HSE06 run on HgAuBr4 (space group C2/c) finished: calculated energy gap = 1.28 eV
r2SCAN+rVV10 run on perovskite lanthanum lutetium oxide (100) deposited on cubic indium phosphide (110) finished: separation work = 1.37 J/m², shortest interatomic distance across the interface = 2.13 Å, interface dipole potential step ΔV = -1.17 eV
r2SCAN+rVV10 run on Fr3 S3 Y1 (space group C2/m) finished: average net Bader charge per Fr atom = 0.79 e, average net Bader charge per Y atom = 1.91 e, average net Bader charge per S atom = -1.43 e
HSE06 run on ZnxMg1−xGeP2 (x = 0.75) (space group I-42d), random substitutional alloy finished: calculated energy gap = 1.97 eV
r2SCAN+rVV10 run on C18H24Au2Cl2N8P2 (space group P-1) finished: minimum C–H interatomic distance = 1.08 Å, minimum C–N interatomic distance = 1.33 Å, minimum C–P interatomic distance = 1.79 Å, minimum Au–P interatomic distance = 2.23 Å, minimum Au–Cl interatomic distance = 2.31 Å
r2SCAN+rVV10 run on Ge1 In1 Te3 (space group P-31m), T/K = 300 finished: frequency ω at which the normalized cumulative κ_L reaches 50% = 29 cm^-1, frequency ω at which the normalized cumulative κ_L reaches 90% = 57 cm^-1
revTPSS run on Mg1 O1 Sc3 (space group Pm-3m) finished: ΔH_f = -1.27 eV/atom
r2SCAN run on Ba2 Mg1 O6 Re1 (space group Fm-3m) finished: net magnetization = 0.10 μ_B/atom; vs experiment: saturation moment per atom 0.0307 μB (2 K, magnetometry at 7 T along the easy [110] axis)
r2SCAN+rVV10 with HSE06 band edges run on orthorhombic inverse perovskite Sr3SiO, Si vacancy (V_Si), growth conditions most conducive to defect formation (remark: further charges may be stable) finished: formation energy (charge +3, Fermi level at VBM) = 0.79 eV, formation energy (charge +2, Fermi level at VBM) = 0.20 eV, formation energy (charge +1, Fermi level at VBM) = 0.89 eV, formation energy (charge 0, Fermi level at VBM) = 1.59 eV
r2SCAN+rVV10 run on ZnHPO4·H2O (space group P-1) finished: bulk elastic modulus = 57 GPa
r2SCAN run on Ag1 Ca1 Zn2 (space group Cmcm) finished: volume per atom = 19.7 A^3/atom
r2SCAN run on Al8 Co4 Mg1 (space group I4/mmm) finished: volume-normalised absorption cross-section of a small spherical particle in water over 400–700 nm = 15 μm²/μm³, volume-normalised absorption cross-section of a small spherical particle in water over 700–1350 nm = 6.4 μm²/μm³